| compound | space group | case | functional | remark | result | lab value |
|---|---|---|---|---|---|---|
| VRbCl3 | No. 194 | - | PBE0 | not the ground state | lowest optical phonon at the zone centre (negative if imaginary) 13.35 cm⁻¹ | - |
| Ti2Pt2InSb | I-42d | - | r2SCAN with spin–orbit coupling | - | valence spin splitting 0.00 meV; conduction spin splitting 0.00 meV | - |
| C9H3BrOS2 | No. 2 | - | r2SCAN+rVV10 | - | mean Bader charge (C) 0.02 e; mean Bader charge (H) 0.14 e; mean Bader charge (O) -1.20 e; mean Bader charge (S) 0.34 e; mean Bader charge (Br) -0.04 e | - |
| Ca3As2O8 | No. 166 | p-type transport | r2SCAN with spin–orbit coupling | - | Seebeck coefficient at 600 K (doping 1e+18 per cm³) 821 μV/K; Seebeck coefficient at 600 K (doping 1e+19 per cm³) 622 μV/K; Seebeck coefficient at 600 K (doping 1e+20 per cm³) 425 μV/K; Seebeck coefficient at 600 K (doping 1e+21 per cm³) 231 μV/K | - |
| Sr2LiSi3 | No. 70 | (001) surface plane, terminated by LiSi3 over 2 Sr | r²SCAN | - | work function 4.06 eV | - |
| Ru2Mg2Ge | No. 127 | - | r²SCAN | - | magnetisation 0.084 T; spin polarisation at Fermi level -43 % | - |
| YTaGa | P4/nmm | - | BEEF-vdW | - | volume 21.9 Å³/atom | - |
| Zn2SiO5 | No. 44 | - | r²SCAN | - | field gradient Vzz (Zn) -2.25 ×10²¹ V/m²; field gradient's asymmetry (Zn) 0.60; quadrupole coupling size (Zn) 6.64 MHz; highest NQR line (Zn) 1.88 MHz; field gradient Vzz (Si) 1.42 ×10²¹ V/m²; field gradient's asymmetry (Si) 0.26 | - |
| UAg3I2Br6 | No. 12 | - | r2SCAN+U | - | net moment 0.00 μB/atom | - |
| GeSiO4 | No. 14 | - | PET-OMAD-S+D3(BJ) (machine-learned potential) | - | volume 8.5 Å³/atom | - |
| Zn2SbAs | P212121 | temperature: 600, bands: hse06, carriers: electrons, doping: 19 | phonons at Γ and the response to a field (r2SCAN+rVV10) | - | static permittivity, as AMSET was given it 26.2; polar phonon's effective energy 18 meV | - |
| Ga2Cu2Pd | No. 12 | - | r²SCAN | - | electrons per atom (filled shells, Pd 4d) 9.3; band centre from the Fermi level (filled shells, Pd 4d) -3.75 eV; electrons per atom (filled shells, Cu 3d) 9.7; band centre from the Fermi level (filled shells, Cu 3d) -3.41 eV; electrons per atom (filled shells, Ga 4s) 1.2; band centre from the Fermi level (filled shells, Ga 4s) -7.11 eV | - |
| O substituting for N at the Pt(311)/GaN(10-10) interface | - | 2.02×10¹⁴ per cm² | r²SCAN | a lone dopant may differ; an idealized interface; this method failed its lab check on Si and Ge | electron barrier 0.92 eV; hole barrier 1.44 eV | - |
| a-Si–Y–Al–O (17.5 at.% Si, 13.1 at.% Y, 5.8 at.% Al and 63.5 at.% O) | - | - | r2SCAN+rVV10 | a learned potential made the glass; this method failed its lab check; its conductivities tend to be low | Allen-Feldman thermal conductivity (100 K) 0.414 W/(m K); Allen-Feldman thermal conductivity (150 K) 0.568 W/(m K); Allen-Feldman thermal conductivity (200 K) 0.673 W/(m K); Allen-Feldman thermal conductivity (250 K) 0.746 W/(m K); Allen-Feldman thermal conductivity (400 K) 0.872 W/(m K); Allen-Feldman thermal conductivity (500 K) 0.916 W/(m K) | - |
| fluorite-type CoSi2 | Fm-3m | - | r²SCAN | - | volume 12.5 Å³/atom | volume 12.87 Å³/atom (diffraction) |
| stannite-type ZnCu2GeSe4 | - | +0.75% biaxial strain in the (110) plane | PBE0-1/3 | - | volume 22.2 Å³/atom | unstrained ZnCu2GeSe4 (I-42m): volume 21.73 Å³/atom (diffraction) |